DFT-r2SCAN run on Cu1 Hf1 In1 S4 [Imma] finished: heat capacity Cv at 50 K = 48.3 J/(mol K), heat capacity Cv at 100 K = 98.7 J/(mol K), heat capacity Cv at 200 K = 145.6 J/(mol K), heat capacity Cv at 298 K = 160.3 J/(mol K), heat capacity Cv at 600 K = 170.8 J/(mol K), heat capacity Cv at 1000 K = 172.9 J/(mol K)
DFT-r2SCAN run on xenotime-type LuPO4 finished: mean coefficient of linear thermal expansion at T = 300 K = 4.501 10⁻⁶/K, linear thermal expansion coefficient perpendicular to the c axis at 300 K = 4.229 10⁻⁶/K, αc at 300 K = 5.044 10⁻⁶/K, Grüneisen γ(300 K) = 0.907, constant-pressure heat capacity at 300 K = 99.12 J/(mol K), S(298.15 K) = 96.00 J/(mol K); vs experiment: linear thermal expansion coefficient 6.44 10⁻⁶/K (zircon, 298 to 1273 K, average over axes, high-temperature XRD), linear thermal expansion coefficient 6 10⁻⁶/K (in the basal plane, 298 to 1273 K, high-temperature powder XRD), linear thermal expansion coefficient 7.2 10⁻⁶/K (along c, 298 to 1273 K, high-temperature powder XRD), heat capacity 99.72 J/(mol K) (298.15 K, fit to adiabatic and drop calorimetry), standard entropy 99.72 J/(mol K) (298.15 K, adiabatic calorimetry)
DFT-r2SCAN run on La3Cu2Ge4 [C2/m] finished: energy above the ground-state hull = 0.0 meV atom⁻¹, cohesive energy = 4.72 eV/atom, DOS at the Fermi level = 0.47 per eV per atom, γ_band = 9.90 mJ/(mol K²), D_calc = 6.85 g/cm³
DFT-r2SCAN run on S1 Ti2 [Pnma] finished: energy above the ground-state hull = 50 meV atom⁻¹, cohesive energy = 5.27 eV/atom, DOS at the Fermi level = 0.66 per eV per atom, γ_band = 4.62 mJ/(mol K²), D_calc = 4.95 g/cm³; vs experiment: S1 Ti2 (Pnnm): density 4.8 g/cm³
DFT-r2SCAN run on Co3 Fe5 [C2/m] finished: energy above the ground-state hull = 27 meV atom⁻¹, cohesive energy = 4.84 eV/atom, DOS at the Fermi level = 0.35 per eV per atom, γ_band = 6.72 mJ/(mol K²), D_calc = 8.26 g/cm³
r2SCAN+rVV10 run on Ag1 La2 Se5 Sn1 [Cmc2_1] finished: energy above the ground-state hull = 97 meV atom⁻¹, cohesive energy = 4.57 eV/atom, DOS at the Fermi level = 0.34 per eV per atom, γ_band = 7.20 mJ/(mol K²), D_calc = 6.49 g/cm³, spin-orbit-corrected formation energy per atom = -1.394 eV/atom
r2SCAN+rVV10 run on CsGdAuTe3 [Cmcm] finished: energy above the ground-state hull = 48 meV atom⁻¹, cohesive energy = 3.81 eV/atom, DOS at the Fermi level = 0.49 per eV per atom, γ_band = 6.96 mJ/(mol K²), D_calc = 6.87 g/cm³, spin-orbit-corrected formation energy per atom = -1.083 eV/atom
DFT-r2SCAN run on Al4 Mg8 Sr1 [I4/mmm] finished: energy above the ground-state hull = 17 meV atom⁻¹, cohesive energy = 2.38 eV/atom, DOS at the Fermi level = 0.40 per eV per atom, γ_band = 12.1 mJ/(mol K²), D_calc = 2.27 g/cm³
DFT-r2SCAN run on Al3 I1 Na4 O12 Si3 [P-43n] finished: vibrational entropy at 50 K = 46 J/(mol K), vibrational entropy at 100 K = 133 J/(mol K), vibrational entropy at 200 K = 304 J/(mol K), vibrational entropy at 298 K = 446 J/(mol K), vibrational entropy at 600 K = 766 J/(mol K), vibrational entropy at 1000 K = 1035 J/(mol K)
DFT-r2SCAN run on Mn1 Ni4 Zn3 [R-3m] finished: energy above the ground-state hull = 16 meV atom⁻¹, cohesive energy = 3.53 eV/atom, DOS at the Fermi level = 0.29 per eV per atom, γ_band = 5.52 mJ/(mol K²), D_calc = 8.58 g/cm³
r2SCAN+U, quasi-harmonic to first order, at constant pressure, with the electrons' part, if any run on Mg9Fe3Al8Si12O48 [C2] finished: constant-pressure heat capacity Cp at 300 K calculated with r2SCAN+U = 1344 J/(mol K)
DFT-r2SCAN run on Co1 Fe2 [Cmcm] finished: energy above the ground-state hull = 0.0 meV atom⁻¹, cohesive energy = 4.85 eV/atom, DOS at the Fermi level = 0.35 per eV per atom, γ_band = 2.46 mJ/(mol K²), D_calc = 8.22 g/cm³
PBEsol+DMFT run on Pt7Pd [Fm-3m] finished: Sommerfeld coefficient γ = 34.448 mJ/(mol K²)
DFT-r2SCAN run on K3 O8 P2 Tm1 [P2_1/m] finished: heat capacity Cv at 50 K = 55 J/(mol K), heat capacity Cv at 100 K = 132 J/(mol K), heat capacity Cv at 200 K = 209 J/(mol K), heat capacity Cv at 298 K = 252 J/(mol K), heat capacity Cv at 600 K = 311 J/(mol K), heat capacity Cv at 1000 K = 333 J/(mol K)
DFT-r2SCAN run on Fe6 Pd12 Zn1 [R-3] finished: energy above the ground-state hull = 42 meV atom⁻¹, cohesive energy = 4.30 eV/atom, DOS at the Fermi level = 0.61 per eV per atom, γ_band = 27.4 mJ/(mol K²), D_calc = 10.35 g/cm³
r2SCAN, harmonic run on B3 Ca1 O7 Sc1 [P2_1] finished: ratio of upper to lower edge energy of the lowest-energy phonon gap with the r2SCAN meta-GGA (taken as 1 if gapless) = 1, r2SCAN ZPE = 106.8 meV atom⁻¹, r2SCAN vibrational entropy at 298 K = 126 J/(mol K)
r2SCAN+rVV10 run on Ag2 Cd1 Se4 Si1 [I-42m] finished: heat capacity Cv at 50 K = 84.8 J/(mol K), heat capacity Cv at 100 K = 138.4 J/(mol K), heat capacity Cv at 200 K = 176.0 J/(mol K), heat capacity Cv at 298 K = 187.2 J/(mol K), heat capacity Cv at 600 K = 196.0 J/(mol K), heat capacity Cv at 1000 K = 198.4 J/(mol K)
PBEsol+DMFT run on Co1 Ru5 Sn6 [C2/m], (001) plane strained biaxially by +1.2% finished: Sommerfeld coefficient γ = 72.59 mJ/(mol K²)
r2SCAN+rVV10 run on Cr1 Mn3 S8 [R-3m] finished: energy above the ground-state hull = 36 meV atom⁻¹, cohesive energy = 4.02 eV/atom, DOS at the Fermi level = 0.24 per eV per atom, γ_band = 7.0 mJ/(mol K²), D_calc = 3.58 g/cm³
r2SCAN+rVV10 run on PbICl [Pnma] finished: vibrational entropy at 50 K = 38.1 J/(mol K), vibrational entropy at 100 K = 75.9 J/(mol K), vibrational entropy at 200 K = 123.0 J/(mol K), vibrational entropy at 298 K = 152.1 J/(mol K), vibrational entropy at 600 K = 203.7 J/(mol K), vibrational entropy at 1000 K = 241.8 J/(mol K)
DFT-r2SCAN run on Mo1 Ni6 Rh1 [Fmmm] finished: energy above the ground-state hull = 88 meV atom⁻¹, cohesive energy = 4.85 eV/atom, DOS at the Fermi level = 0.90 per eV per atom, γ_band = 16.96 mJ/(mol K²), D_calc = 9.98 g/cm³
DFT-r2SCAN run on Ge4 Pd3 Y2 Zn1 [P-4m2] finished: energy above the ground-state hull = 23 meV atom⁻¹, cohesive energy = 4.49 eV/atom, DOS at the Fermi level = 0.29 per eV per atom, γ_band = 6.8 mJ/(mol K²), D_calc = 7.77 g/cm³
r2SCAN+rVV10 run on Ba2 Sr1 Te3 [P-3m1] finished: vibrational entropy at 50 K = 55.8 J/(mol K), vibrational entropy at 100 K = 134.4 J/(mol K), vibrational entropy at 200 K = 231.0 J/(mol K), vibrational entropy at 298 K = 289.2 J/(mol K), vibrational entropy at 600 K = 393.0 J/(mol K), vibrational entropy at 1000 K = 469.2 J/(mol K)
DFT-r2SCAN run on Ge1 In7 Ir1 O8 [F-43m] finished: heat capacity Cv at 50 K = 85 J/(mol K), heat capacity Cv at 100 K = 184 J/(mol K), heat capacity Cv at 200 K = 303 J/(mol K), heat capacity Cv at 298 K = 355 J/(mol K), heat capacity Cv at 600 K = 403 J/(mol K), heat capacity Cv at 1000 K = 416 J/(mol K)